Computed values

Experiment gives LaNiO3 (R-3c) a linear thermal expansion coefficient of 13.7 10⁻⁶/K (polycrystal, 56.5% dense, 298 to 1223 K, dilatometry in air). r²SCAN+U gives rhombohedral perovskite LaNiO3 an average linear thermal expansivity at T = 300 K of 10.4 ppm/°C, a mean linear CTE at 300 K (full QHA) of 11.1 ppm/°C, an electronic part of the thermal expansion of 0.1 ppm/°C, a Grüneisen parameter γ at 300 K of 1.73, a thermal pressure slope αV·KT at 300 K of 5.2 MPa/K and a ΔVZP/V_static of 0.76 % of volume.